With GGA-PBEsol, we obtain for LiAg3Sr4As4 (space group No. 121) a mean atomic volume of 23.4 Å3/atom.
With r²SCAN, we obtain for Ta3Mo2Cr (space group No. 65) a mean atomic volume of 16.2 Å3/atom.
With r²SCAN, we obtain for Ca4Ni13C4 (space group No. 65) a mean atomic volume of 12.7 Å3/atom.
With GGA-PBEsol, we obtain for CsKPt3Se4 (space group No. 42) a mean atomic volume of 27.6 Å3/atom.
With r²SCAN, we obtain for silver gallium telluride (space group No. 160) a mean atomic volume of 31.3 Å3/atom. As measured, AgGaTe2 (I-42d) has a volume of 29.51 Å³/atom (diffraction).
With DFT-LDA, we obtain for PdAu3Zn4 (space group P4/mmm) a mean atomic volume of 14.5 Å3/atom.
Calculations on Ag2ZnF5 (space group No. 9) with r²SCAN yield a mean atomic volume of 13.6 Å3/atom.
With modified Tersoff (force field), we obtain for Si (space group Ia-3) (+1% biaxial strain in the (111) plane) a mean atomic volume of 18.2 Å3/atom. In the lab, unstrained Si (Ia-3) shows a volume of 18.26 Å³/atom (diffraction).